Formula	Symmetry	Case	expt.	Functional	Remark	Result
NaSbTe2	R-3m	-	NaSbTe2 (cubic, Fm-3m): density = 5.24 g/cm³ (calculated from lattice parameters; quenched, metastable)	r2SCAN+rVV10	-	theoretical density 5.33 g/cm^3; energy above the convex hull of competing phases -31 meV per atom; cohesive energy (E_coh) 2.75 eV per atom
MgO	Fm-3m	-	volume = 9.28 Å³/atom (77 K, diffraction)	PET-OMAD-S+D3(BJ) (machine-learned potential)	-	cell volume per atom 9.1 Å3/atom
NiPt₃	I4/mmm	-	-	DFT-PBEsol	-	cell volume per atom 14.0 Å3/atom
rocksalt calcium sulphide	Fm3̄m	at 2 GPa	-	PBEsol on HSE06 bands+SOC	-	electron mobility averaged over all directions at room temperature 93.58 cm² V⁻¹ s⁻¹; orientation-averaged mobility of holes at room temperature 40.67 cm² V⁻¹ s⁻¹
SnN₃	R3̄m	-	-	PET-OMAD-S (machine-learned potential)	-	B0 99 GPa
BaYbPBr	R3m	-	-	PET-OMat-S (machine-learned potential)	doubtful: it relaxed to a cell whose proportions differ from the given one's by over 8%	frequency of the lowest Γ-point optical mode (negative values denote imaginary frequencies) 72.49 cm-1
Li₃CuO₂	Pn3̄m	-	-	rev-vdW-DF2	-	cell volume per atom 9.2 Å3/atom
Li2ThBi2	P-3m1	-	-	r2SCAN+rVV10	-	theoretical density 7.82 g/cm^3; energy above the convex hull of competing phases 6 meV per atom; cohesive energy (E_coh) 3.64 eV per atom